| formula | symmetry | system | method | remark | result | experimental value |
|---|---|---|---|---|---|---|
| La2YO3 | P-3m1 | biaxially strained by -1.2% in the (0001) plane | DFT (r2SCAN) | - | lattice parameter along the a axis 3.472 angstrom; lattice parameter c 9.096 angstrom; D_calc 7.252 g/cm³; mean NN distance 2.434 angstrom; minimum first-shell distance around O 2.331 angstrom; longest O–X distance (X = first-shell neighbor) 2.696 angstrom | - |
| gadolinium tritelluride | - | two-dimensional (2D) nanosheet | DFT (PBEsol) | - | lattice parameter along the a axis 4.292 angstrom; z_max − z_min of the atomic positions 9.049 angstrom | - |
| TiAu2 | I4/mmm | Pd dopant on an Au site, substituted fraction x = 1/18 | DFT (r2SCAN) | - | lattice parameter along the a axis 3.427 angstrom; lattice parameter c 8.562 angstrom; ⟨dNN⟩ (dopant site, 10-fold coordination) 2.801 angstrom; relative change in volume per atom -0.681 % | - |
| Ir2Rh9Pt | P4/mmm | Pd dopant on a Pt site, substituted fraction x = 1/4 | DFT (r2SCAN) | - | lattice parameter along the a axis 3.816 angstrom; lattice parameter c 11.47 angstrom; ⟨dNN⟩ (dopant site, 12-fold coordination) 2.720 angstrom; relative change in volume per atom -0.066 % | - |
| Ag5SbTe4 | C2/m | - | DFT (r2SCAN) | - | lattice parameter along the a axis 17.02 angstrom; b lattice parameter 4.722 angstrom; lattice parameter c 6.869 angstrom; D_calc 7.399 g/cm³; mean NN distance 2.804 angstrom; ∠(a, c) of the conventional cell 107.7 deg | - |
| Nb2Cr3Mo | R-3m | - | DFT (r2SCAN) | - | lattice parameter along the a axis 4.960 angstrom; lattice parameter c 12.35 angstrom; D_calc 8.284 g/cm³; mean NN distance 2.627 angstrom; minimum first-shell distance around Nb 2.907 angstrom; longest Nb–X distance (X = first-shell neighbor) 3.063 angstrom | - |
| hexagonal vanadium disilicide | - | - | DFT (r2SCAN) | - | lattice parameter along the a axis 4.532 angstrom; lattice parameter c 6.321 angstrom; D_calc 4.746 g/cm³; mean NN distance 2.472 angstrom; shortest V nearest-neighbor distance 2.489 angstrom | a = 4.562, c = 6.359 Å (hexagonal, CrSi2 type), density 4.7 g/cm³ (hexagonal) |
| NaBaP3O9 | P212121 | - | DFT (PBE) | - | lattice parameter along the a axis 5.900 angstrom; b lattice parameter 11.272 angstrom | a = 5.785, b = 11.055, c = 12.278 Å (diffraction, on the paper's own axes) |
| vanadium(III) chloride | R-3 | - | r2SCAN+D3 | - | lattice parameter along the a axis 6.074 angstrom; lattice parameter c 17.336 angstrom | a = 6.045, c = 17.45 Å (hexagonal, 298 K) |
| thallium arsenic selenide | R3m | - | B3LYP | it relaxed far from the starting structure | lattice parameter along the a axis 10.659 angstrom; lattice parameter c 7.828 angstrom | a = 9.87, c = 7.094 Å (single crystal, single-crystal X-ray diffraction) |
| CuRh5Al9 | R3 | at a pressure of 3 GPa | DFT (r2SCAN) | - | lattice parameter along the a axis 7.143 angstrom; lattice parameter c 15.21 angstrom; D_calc 6.088 g/cm³; mean NN distance 2.479 angstrom; minimum first-shell distance around Cu 2.512 angstrom; longest Cu–X distance (X = first-shell neighbor) 2.784 angstrom | - |
| L12 Fe3Ga | - | +0.75% uniaxial deformation along [111] | DFT (PBEsol) | - | lattice parameter along the a axis 3.604 angstrom; D_calc 8.419 g/cm³; mean NN distance 2.541 angstrom; minimum first-shell distance around Ga 2.541 angstrom; longest Ga–X distance (X = first-shell neighbor) 2.556 angstrom; ⟨ε⊥⟩ -0.151 % | unstrained Fe3Ga (Pm-3m): a = 3.701 Å (diffraction) |
| livingstonite (HgSb4S8) | - | - | r2SCAN+D4 | - | lattice parameter along the a axis 21.776 angstrom; b lattice parameter 3.948 angstrom; lattice parameter c 30.350 angstrom; unit cell parameter beta 104.08 deg | - |
| MnBiS2Cl | Pnma | - | DFT (r2SCAN) | not the ground state | lattice parameter along the a axis 9.461 angstrom; b lattice parameter 3.887 angstrom; lattice parameter c 12.37 angstrom | a = 9.502, b = 3.88, c = 12.305 Å (diffraction, on the paper's own axes) |
| Nb2C | P-3m1 | - | DFT (r2SCAN) | - | lattice parameter along the a axis 3.132 angstrom; lattice parameter c 4.982 angstrom; D_calc 7.761 g/cm³; mean NN distance 2.197 angstrom; Nb–neighbour distance averaged over the 3 closest atoms 2.197 angstrom | a = 3.122, c = 4.964 Å (Mo2C type), density 7.85 g/cm³ (Mo2C type, x-ray) |
| Ag2Al | Cm | - | DFT (r2SCAN) | - | lattice parameter along the a axis 10.41 angstrom; b lattice parameter 2.937 angstrom; lattice parameter c 6.691 angstrom; D_calc 8.101 g/cm³; mean NN distance 2.749 angstrom; ∠(a, c) of the conventional cell 103.3 deg | Ag2Al (Mg type (hP2), P63/mmc): density 8.12 g/cm³ |
| Cs2HgClBr3 | Immm | - | DFT (r2SCAN) | - | lattice parameter along the a axis 5.522 angstrom; b lattice parameter 5.614 angstrom; lattice parameter c 17.55 angstrom | - |
| Ga2SeS | R3m | - | r2SCAN+D3(BJ) | - | lattice parameter along the a axis 3.666 angstrom; lattice parameter c 23.61 angstrom; D_calc 4.543 g/cm³; mean NN distance 2.392 angstrom | - |
| Ta2Mo2CN3 | P3m1 | - | DFT (r2SCAN) | - | lattice parameter along the a axis 2.910 angstrom; lattice parameter c 11.53 angstrom | - |
| monazite lanthanum phosphate | - | - | hybrid DFT (HSE06) | - | lattice parameter along the a axis 6.494 angstrom; b lattice parameter 7.102 angstrom; lattice parameter c 8.266 angstrom; unit cell parameter beta 125.98 deg | a = 6.839, b = 7.075, c = 6.508 Å (monazite, P21/n setting, powder XRD, on the paper's own axes) |
| calcite-type magnesium carbonate | - | biaxially strained by -0.75% in the (0001) plane | DFT (PBEsol) | - | lattice parameter along the a axis 4.614 angstrom; lattice parameter c 14.98 angstrom; D_calc 3.043 g/cm³; mean NN distance 1.451 angstrom; minimum first-shell distance around O 1.291 angstrom; longest O–X distance (X = first-shell neighbor) 1.291 angstrom | unstrained MgCO3 (calcite type, R-3c): density 3.009 g/cm³ (298 K, X-ray density); unstrained MgCO3 (magnesite, R-3c): a = 4.633, c = 15.016 Å |
| NbRh3In2 | P4/mmm | - | DFT (r2SCAN) | - | lattice parameter along the a axis 3.002 angstrom; lattice parameter c 10.79 angstrom; D_calc 10.79 g/cm³; mean NN distance 2.773 angstrom; Nb–neighbour distance averaged over the 8 closest atoms 2.776 angstrom | - |
| sodium chlorate | P213 | - | optB88-vdW | - | lattice parameter along the a axis 6.546 angstrom | a = 6.576 Å (295 K) |
| Li2In2GeSe6 | Cc | - | r2SCAN+D4 | - | lattice parameter along the a axis 12.796 angstrom; b lattice parameter 7.469 angstrom; lattice parameter c 12.721 angstrom; unit cell parameter beta 109.99 deg | a = 12.723, b = 7.453, c = 12.67 Å (single crystal, 296 K, single-crystal diffraction, on the paper's own axes) |